α-KHF2 (I4/mcm): calculated and measured properties

### Volume
| source | value | notes |
|---|---|---|
| r²SCAN | 13.25 Å³/atom | calculated |
| GGA-PBEsol | 13.32 Å³/atom | calculated |
| rev-vdW-DF2 | 13.5 Å³/atom | calculated |
| PBE0 | 13.85 Å³/atom | calculated |
| BEEF-vdW | 14.89 Å³/atom | calculated |
| revTPSS | 14.11 Å³/atom | calculated |
| HSEsol | 13.15 Å³/atom | calculated |
| LDA | 12.08 Å³/atom | calculated |
| HSE | 13.81 Å³/atom | calculated |
| PET-MAD-S 1.6+D3(BJ) (machine-learned potential) | 13.04 Å³/atom | calculated |
| r2SCAN+rVV10 | 12.92 Å³/atom | calculated |
| MS2 | 13.46 Å³/atom | calculated |
| GGA-PBE | 14.3 Å³/atom | calculated |
| PET-MAD-S 1.6 (machine-learned potential) | 13.27 Å³/atom | calculated |
| expt. | 13.68 Å³/atom | diffraction |

### Density
| source | value | notes |
|---|---|---|
| GGA-PBEsol | 2.434 g/cm³ | calculated |
| r²SCAN | 2.45 g/cm³ | calculated |
| r2SCAN+rVV10 | 2.51 g/cm³ | calculated |
| GGA-PBE | 2.26 g/cm³ | calculated |
| expt. | 2.37 g/cm³ | α, relative density |

### Entropy at 300 K
| source | value | notes |
|---|---|---|
| PET-OMAD-S (machine-learned potential) | 105.3 J/(K mol KHF2) | calculated |
| GGA-PBEsol | 102.6 J/(K mol KHF2) | calculated |
| expt. | 104.3 J/(mol K) | standard entropy, 298.15 K, evaluated compilation |
| expt. | 104.2 J/(mol K) | standard entropy, tetragonal, 298 K |
| expt. | 104.26 J/(mol K) | standard entropy, α, single crystal, 298.15 K, adiabatic calorimetry |
| expt. | 104.6 J/(mol K) | standard entropy, 298 K |

### Lattice constant c
| source | value | notes |
|---|---|---|
| vdW-DF2 | 6.817 Å | calculated |
| LDA | 6.513 Å | calculated |
| rVV10 | 6.716 Å | calculated |
| GGA-PBE | 6.925 Å | calculated |
| PBE+D3 | 6.814 Å | calculated |
| B3LYP | 6.883 Å | calculated |
| GGA-PBEsol | 6.743 Å | calculated |
| BLYP | 6.985 Å | calculated |
| PBE0 | 6.847 Å | calculated |
| vdW-DF3-opt2 | 6.707 Å | calculated |
| revTPSS | 6.895 Å | calculated |
| BEEF-vdW | 6.991 Å | calculated |
| AM05 | 6.883 Å | calculated |
| HSE | 6.84 Å | calculated |
| expt. | 6.801 Å | X-ray diffraction |
| expt. | 6.81 Å | tetragonal |
| expt. | 6.82 Å | F5_2 type |

### Formation energy
| source | value | notes |
|---|---|---|
| r2SCAN0 | -2.474 eV/atom | calculated |
| SCAN | -2.446 eV/atom | calculated |
| GGA-PBEsol | -2.332 eV/atom | calculated |
| PET-MAD (a learned potential that was trained on r2SCAN), at its own relaxed structure and not DFT's | -2.449 eV/atom | calculated |
| RPBE | -2.353 eV/atom | calculated |
| GGA-PBE | -2.277 eV/atom | calculated |
| PBE0 | -2.359 eV/atom | calculated |
| MS2 | -2.182 eV/atom | calculated |
| PET-MAD-S 1.6 (machine-learned potential) | -2.443 eV/atom | calculated |
| HSE | -2.355 eV/atom | calculated |
| r2SCANh | -2.447 eV/atom | calculated |
| PBE+D3 | -2.344 eV/atom | calculated |
| vdW-DF3-opt2 | -2.384 eV/atom | calculated |
| r2SCAN+rVV10 | -2.464 eV/atom | calculated |
| expt. | -920 kJ/mol, or -2.38 eV/atom | formation enthalpy, 298 K |
| expt. | -927.8 kJ/mol, or -2.404 eV/atom | formation enthalpy, 298.15 K, evaluated thermochemical table |
| expt. | -219.98 kcal/mol, or -2.3848 eV/atom | formation enthalpy, 298 K |

### Heat capacity at 300 K
| source | value | notes |
|---|---|---|
| GGA-PBEsol | 75.68 J/(K mol KHF2) | calculated |
| PET-OMAD-S (machine-learned potential) | 74.96 J/(K mol KHF2) | calculated |
| expt. | 76.94 J/(mol K) | heat capacity |
| expt. | 18.39 cal/(mol K) | heat capacity, 298 K |
| expt. | 76.82 J/(mol K) | heat capacity, tetragonal, 298 K |